## CaCu₂Al₂ [No. 139]
a learned potential, harmonic, on a structure that the potential relaxed and DFT didn't results
upper-to-lower edge frequency ratio of the lowest phonon band gap (machine-learning potential, 1 if no gap): 1.07
ZPE (MLIP): 33.9 meV per atom
S_vib (298 K, MLIP): 156.0 J/(mol K)

## CsBaBi [No. 62], element: Ba
r²SCAN, harmonic, at constant volume results
r2SCAN harmonic phonon heat capacity at 298 K: 74.4 J/(mol K)

## In2PAs [P3m1]
PET-OMAD-S (machine-learned potential) results
S(298.15 K): 144.32 J/(mol K)

## defect chalcopyrite CdAl2S4 [I-4]
a learned potential, harmonic, on a structure that the potential relaxed and DFT didn't results
upper-to-lower edge frequency ratio of the lowest phonon band gap (machine-learning potential, 1 if no gap): 1.03
ZPE (MLIP): 49.0 meV per atom
S_vib (298 K, MLIP): 183.4 J/(mol K)

## Cs₂K₂AuBi [No. 63], element: Cs
a learned potential, harmonic, on a structure that the potential relaxed and DFT didn't results
upper-to-lower edge frequency ratio of the lowest phonon band gap (machine-learning potential, 1 if no gap): 1.15
ZPE (MLIP): 11.6 meV per atom
S_vib (298 K, MLIP): 352.2 J/(mol K)
Cs phonon band center (MLIP): 48 1/cm

## α-Ti, P = 15 GPa
GGA-PBEsol results
lowest optical-branch frequency at the BZ center (negative for an imaginary mode): 113.8 1/cm
heat-capacity-weighted average of the mode Grüneisen parameters at 300 K: 0.717
constant-pressure heat capacity at 300 K: 23.67 J/(mol K)
S(298.15 K): 29.43 J/(mol K)
measured: Ti (P63/mmc) at ambient pressure: Grüneisen parameter = 1.18 (at normal volume (V/V0 = 1)), heat capacity = 25 J/(mol K) (298.15 K, evaluated compilation), standard entropy = 30.6 J/(mol K) (298 K)

## BaCd2Tl2 [I4/mmm], element: Ba
PET-MAD, harmonic (on a structure that the potential relaxed and DFT didn't) results
ZPE (MLIP): 12.4 meV per atom
S_vib (298 K, MLIP): 285.0 J/(mol K)
MLIP harmonic CV(298 K): 123.5 J/(mol K)
Ba phonon band center (MLIP): 56 1/cm
1D u_rms (Ba, 298 K, ML potential): 0.161 Å

## orthorhombic antiperovskite Ca₃PN
a learned potential, harmonic, at constant volume, on a structure that the potential relaxed and DFT didn't results
MLIP harmonic CV(298 K): 110.0 J/(mol K)